First-principles data

CoH (space group Fm-3m)
functional: DFT-r2SCAN
largest atom-resolved magnetic moment: 1.55 μB
net magnetization: 0.00 T
ferromagnetic stabilization energy relative to the lowest competing magnetic order: -38 meV per magnetic atom
observed: ordered moment 1.3 μB (powder, for Co)

K2GeBr4 (space group C2/m)
functional: rev-vdW-DF2
aggregate shear-wave velocity V_S: 1.799 km/s
elastic Debye temperature θ_D: 187.7 K

Ba8BiV15O64Se8 (space group Pm)
functional: DFT-r2SCAN
mean atomic volume: 14.4 A^3/atom

WTiN3 (space group P2/m)
functional: DFT-r2SCAN
density: 9.22 g/cm^3
atomisation energy per atom: 6.42 eV per atom
total density of states (TDOS) at E_F: 0.12 per eV per atom

Al2Se3 (space group Cc), Mn-for-Al substitution, Wyckoff site 4a, x = 0.03, y = 0.25, z = 0.5
functional: DFT-HSE06
acceptor level (0/-1) above E_v: 0.59 eV
acceptor level (0/-1) below E_c: 2.38 eV

MoZnO4 (space group C2/c), conduction-band electrons
functional: r²SCAN + spin-orbit coupling
peak τ-scaled power factor σS²/τ at room temperature: 9.4 ×10¹⁰ W/(m K² s)
peak τ-scaled power factor σS²/τ at 600 K: 20 ×10¹⁰ W/(m K² s)
peak τ-scaled power factor σS²/τ at 900 K: 27 ×10¹⁰ W/(m K² s)

cubic Y2O3, Zr-H pair (Zr_Y–H_i)
functional: PBE0
transition level (+2/0) above E_v: 3.59 eV
acceptor level (0/-1) above E_v: 5.67 eV
double acceptor level (-1/-2) above E_v: 5.90 eV

WTaS4 (space group P-6m2)
functional: HSE06+D3(BJ)
lowest zone-centre optic mode frequency (negative when imaginary): 33.15 cm^-1

K2PrZrP3O12 (space group P2_13)
functional: DFT-r2SCAN
E_f: -2.93 eV per atom

MgAgCu2 (space group I-4m2)
functional: DFT-PBEsol
lowest zone-centre optic mode frequency (negative when imaginary): 109.8 cm^-1
ρ_ab (phonon-limited, 300 K): 3.718 μΩ-cm
phonon contribution to the c-axis resistivity at room temperature: 3.411 μΩ-cm
electron-phonon coupling constant λ: 0.210
electron mean free path at room temperature: 22.82 nm

AgPd4Ca (space group F-43m)
functional: DFT-r2SCAN
V_zz at the Ca nucleus: 0.00 ×10²¹ V/m²
V_zz at the Pd nucleus: -3.85 ×10²¹ V/m²
electric field gradient asymmetry η at the palladium nucleus: 0.00
Pd quadrupolar coupling magnitude: 61.5 MHz
frequency of the uppermost Pd NQR line: 18.4 MHz
V_zz at the Ag nucleus: 0.00 ×10²¹ V/m²

Ti3VGe2C2 (space group P3m1)
functional: DFT-r2SCAN
volume-specific absorption cross-section σ_abs/V of a small sphere in H₂O (400–700 nm): 13 μm²/μm³
volume-specific absorption cross-section σ_abs/V of a small sphere in H₂O (700–1350 nm): 6.1 μm²/μm³

HfTaTe (space group P4/nmm)
functional: r²SCAN+rVV10
net magnetization: 0.00 Bohr magnetons per atom

orthorhombic TiBaO3, Tb-for-Ba substitution, growth conditions most conducive to defect formation
functional: r²SCAN with HSE06 band edges
remark: further charges may be stable; By its imaginary polar vibration the perfect crystal would distort at 0 K, and these numbers are for the undistorted form
defect formation energy of the +1 charge state for E_F at the valence band edge: -3.07 eV

PuK2O3 (space group C2/m)
functional: DFT-r2SCAN
electron effective mass along [100]: 4.9 m0

AuCu3 on Si(110)
functional: r²SCAN with HSE06 band edges
remark: this method failed its lab check
Schottky barrier height for electrons: 0.58 eV
Schottky barrier height for holes: 0.54 eV

SrPd2Ag10 (space group Fmmm)
functional: DFT-r2SCAN
Drude plasma frequency: 5.33 eV
square root of the mean-square Fermi velocity: 8.28 ×10⁵ m/s
ρ·λ: 14.9 ×10⁻¹⁶ Ω m²
minimum unscreened plasma frequency: 5.20 eV
maximum Drude plasma frequency: 5.42 eV
resistivity–mean free path product along the best axis: 14.0 ×10⁻¹⁶ Ω m²

PdB2O4 (space group I-42d), holes
functional: r²SCAN + spin-orbit coupling
remark: The undoped crystal's own electrons and holes change the coefficient by 10 μV/K or more up to 10¹⁹ per cm³ at 900 K, and the second set's often at heavier doping and lower temperature too. Those values hang on the gap, and on giving electrons and holes the same relaxation time. r2SCAN usually makes a gap too narrow. HSE06 gives these bands a gap of 2.92 eV; The holes are so heavy that they may hop rather than move in bands, which the calculation assumes
Seebeck coefficient (1e+18 cm⁻³ doping, 300 K): 691 μV/K
Seebeck coefficient (1e+19 cm⁻³ doping, 300 K): 493 μV/K
Seebeck coefficient (1e+20 cm⁻³ doping, 300 K): 296 μV/K
Seebeck coefficient (1e+21 cm⁻³ doping, 300 K): 102 μV/K

NiCaCN (space group P4/nmm)
functional: DFT-r2SCAN
bulk elastic modulus: 155 GPa

cotunnite-type PbBr2 (space group Pnma)
functional: r²SCAN+rVV10 and r²SCAN
position of the strongest Raman peak: 111 cm^-1
percentage of the total Raman spectral area in the strongest line: 35
scattering efficiency of the strongest Raman-active phonon: 990 ×10⁻⁹ per cm per sr
total Raman scattering efficiency S: 2900 ×10⁻⁹ per cm per sr
average electronic dielectric constant: 5.56

Ca3OSe2 (space group C2/c)
functional: DFT-r2SCAN
effective electron mass at 25° to the a* axis: 0.71 m0
electron effective mass along a direction 2° from [10−1]: 0.94 m0
electron effective mass m_e* along the b direction: 3.5 m0

TiIn3Y3Te8 (space group R-3m)
functional: r²SCAN+rVV10
electronic DOS at the Fermi energy: 0.13 per eV per atom

Lu2C3N6 (space group R-3c)
functional: DFT-r2SCAN
E_f: -0.92 eV per atom

MoMnTa8 (space group P-1), at p = 5 GPa
functional: DFT-r2SCAN
lattice parameter along the a axis: 5.374 Å
length of lattice vector b: 5.380 Å
lattice constant c: 6.309 Å
density: 15.93 g/cm^3
mean nearest-neighbour (NN) spacing: 2.698 Å
minimum first-shell coordination distance d_min of Mn: 2.695 Å

NaBO2 (space group R-3c)
functional: DFT-r2SCAN
m_e* in the ab plane: 0.70 m0
m_e* along c: 0.38 m0

Sn2In3PdAg2Cu4 (space group Pm)
functional: DFT-PBEsol
mean atomic volume: 19.0 A^3/atom

Fe2YGe2 (space group I4/mmm)
functional: DFT-r2SCAN
L* value: 73
CIE a*: 3
b* coordinate in CIELAB colour space: 5
C*_ab: 6

InTl2NaBr6 (space group R-3)
functional: r²SCAN+rVV10
energy separation between the two highest valence bands: 0.03 eV

marcasite-type FeP2 (space group Pnnm)
functional: HSE06 + spin-orbit coupling
a-axis electrical conductivity per relaxation time σ/τ of the undoped material at 900 K: 0.00092 ×10¹⁸ per Ω m s
undoped conductivity σ along lattice vector b divided by scattering time τ at 900 K: 0.0014 ×10¹⁸ per Ω m s
conductivity-to-relaxation-time ratio (undoped, c direction, 900 K): 0.0010 ×10¹⁸ per Ω m s

ZrMnSi2 (space group Immm)
functional: DFT-PBEsol
net magnetization: 0.00 Bohr magnetons per atom

ScLuSi2 (space group Amm2)
functional: PET-OMat-S (machine-learned potential)
E_f: -0.80 eV per atom

Pt3ZnO6 (space group Cmmm)
functional: DFT-r2SCAN
Pugh ratio (K/G): 3.23
v_l: 5.31 km/s
shear-wave speed c_s: 2.49 km/s
average elastic wave velocity v_m: 2.80 km/s
Debye temperature: 373 K
κ_min: 1.1 W m-1 K-1